{"compound": "Heusler Cu2ZrAl", "method": "GGA-PBE", "volume [Å³ per atom]": 15.3}
{"compound": "2H-tantalum(IV) selenide", "space_group": "P63/mmc, #194", "method": "r²SCAN+rVV10", "volume [Å³ per atom]": 22.3, "experiment": "volume 21.58 Å³/atom (diffraction)"}
{"compound": "Ir2CS", "space_group": "P63/mmc", "method": "r2SCAN meta-GGA", "volume [Å³ per atom]": 12.9}
{"compound": "Al2(SeO3)3·6H2O", "space_group": "P-62c, #190", "method": "r²SCAN+rVV10", "volume [Å³ per atom]": 10.8}